We ran DFT-PBEsol on TaTi₂C₃ (P3̄m1) and found that its cell volume per atom is 10 Å³ per atom.
We ran DFT-PBE on TbCo4B4 (P42/nmc) and found that its mass per unit volume is 8.29 g/cm^3, its decomposition energy ΔEd (compound minus competing phases) is 19 meV per atom and its D(EF) is 0.68 per eV per atom.
We ran r2SCAN+U on Tb₃Fe₅O₁₂ (TbIG) (Ia3̄d) (remark: 4f moments left out; the magnetic order is undecided) and found that its net spin moment is 0.2 Bohr magnetons per atom. When it is measured, the saturation moment per atom is 0.91 μB (garnet, saturation moment at 0 K).
We ran r2SCAN, of the electrons alone, at long wavelengths on Lu₂AgCuTe₄ (P2/m) and found that its optical anisotropy Δn is 0.105 and its index of refraction (n) is 3.139.
We ran r2SCAN+rVV10 on TaNS (Pmmn) and found that its mass per unit volume is 7.26 g/cm^3 and its crystal binding energy relative to isolated atoms is 6.60 eV/atom.
We ran GLLB-SC on CdZnTe₂ (R3m) and found that its directional harmonic mean hole mass ⟨1/mh*⟩⁻¹ is 0.209 m0.
When Au₂V₂F₁₅ (P1̄) is calculated with r2SCAN+U, the maximum magnetic moment on an individual atom is 0.54 Bohr magnetons, the net magnetization is 0.00 T and the energy of the lowest non-ferromagnetic order relative to the ferromagnetic state is -1.1 meV per magnetic atom.
We ran DFT-PBEsol on InAl₂P₃ (I4̄m2) and found that its lattice constant a is 3.960 angstrom, its c lattice constant is 16.81 angstrom, its mass per unit volume is 3.297 g/cm^3 and its mean NN distance is 2.401 angstrom.
When ZrTi₂N₃ (P3̄m1) is calculated with DFT (r2SCAN), the formation energy from the elements is -1.9 eV/atom.
We ran r2SCAN+rVV10 on ReMn₃H₆ (R3̄m) and found that its calculated bandgap energy is 0.6 eV.
When CuTe (copper(II) telluride) (F4̄3m) is calculated with r2SCAN+rVV10, harmonic, the frequency of the lowest-lying optic mode at the Brillouin-zone centre (r²SCAN, imaginary taken as negative) is 191 cm^-1, the maximum Γ-point phonon frequency ω_max (r²SCAN, no non-analytic term correction) is 191 cm^-1, the r2SCAN frequency of the softest cell-doubling mode (imaginary shown as negative) is 43 cm^-1, the frequency of the most unstable phonon mode from r2SCAN (negative, or 0 if all modes are stable) is 0 cm^-1, the highest r2SCAN phonon frequency is 197 cm^-1 and the phonon DOS centroid (r2SCAN) is 128 cm^-1.
When Ag₃GaBr₄ (Pm3̄m) is calculated with hybrid DFT (HSE06), the calculated bandgap energy is 0.0 eV.
We ran PBE+D3(BJ) on a nanosheet of B₂S₂Te (P3̄m1) (1 layer) and found that its cleaving energy is 0.4 J m⁻².
We ran DFT (r2SCAN) on Li2SiN2 (P-3m1) and found that its cell volume per atom is 8 Å³ per atom.
When Tm₃O₃ICl₂ (C2/m) is calculated with DFT-PBE, the mass per unit volume is 5.93 g/cm^3 and the decomposition energy ΔEd (compound minus competing phases) is 35 meV per atom.
We ran DFT (r2SCAN) on CaZnSb (P6₃/mmc) and found that its cell volume per atom is 25 Å³ per atom.
When ScGaPAs (P3m1) is calculated with DFT-PBEsol, the minimum optical phonon frequency ω_min at the Γ point (imaginary modes negative) is 49.12 cm^-1.
When stishovite (silicon dioxide) is calculated with DFT (r2SCAN) (remark: doubtful: it includes the strain energy of another functional's geometry), the energy per atom referenced to the P3121 structure is 138.1 meV per atom.
We ran DFT-PBE on C15 LaOs₂ (Fd3̄m) (no spin) and found that its formation energy from the elements is 0.0 eV/atom.
We ran r2SCAN+D4 on red mercury(II) iodide and found that its cell volume per atom is 41 Å³ per atom. In the lab, HgI2 (P42/nmc) shows a volume of 39.46 Å³/atom (diffraction).
When CaCd₂ (Fd3̄m) is calculated with r2SCAN, from the optical spectrum, the Drude plasma frequency is 5.90 eV.
We ran r2SCAN with spin-orbit coupling on Li₂LaSbS₄ (C2) and found that its CBM Rashba splitting parameter calculated with r²SCAN is 1.43 eV Å, its proportion of conduction band edge spin polarization along one axis, r2SCAN meta-GGA is 100 %, its overall uniaxial spin fraction at the conduction band minimum in r²SCAN is 99 % and its valley splitting at the valence band maximum (r2SCAN) is 0.000 meV.
When SnGeSe₂ (Pmn2₁) (-2.25% biaxial strain in the (010) plane) is calculated with rev-vdW-DF2, the cell volume per atom is 24 Å³ per atom.
We ran DFT-PBEsol on Ba₃Pd₂Bi₂S (P6₃/mmc) and found that its net spin moment is 0.0 Bohr magnetons per atom.